Computed values

Within DFT-r2SCAN, SrCd2P2 (P-3m1) is found to have a volume of 24 Å³ per atom.
ordered Sn0.5Si0.5O2 (C222_1, #20) (-1% biaxial strain parallel to (001)) was studied in MACE-MPA-0 (machine-learned potential), where its volume equals 18 Å³ per atom.
Fe2O11Sr4Ti2 (Cmmm, #65) was studied in r2SCAN+U, where its volume equals 12 Å³ per atom.
HfTiOs2 (Fm-3m) was studied in DFT-r2SCAN, where its volume equals 16 Å³ per atom.
In the lab, Cu2InZr (Fm-3m) shows a volume of 16.15 Å³/atom (diffraction). L21 Cu2InZr was studied in DFT (LDA), where its volume equals 15 Å³ per atom.
half-Heusler LuPtSb (F-43m) was studied in DFT-PBE, where its volume equals 23 Å³ per atom.
Within DFT-r2SCAN, LaPt2Al3 (C2/m) is found to have a volume of 19 Å³ per atom.
In the lab, Li (R-3m) shows a volume of 21.06 Å³/atom (20 K, diffraction). Within DFT-PBEsol, 9R lithium metal is found to have a volume of 20 Å³ per atom.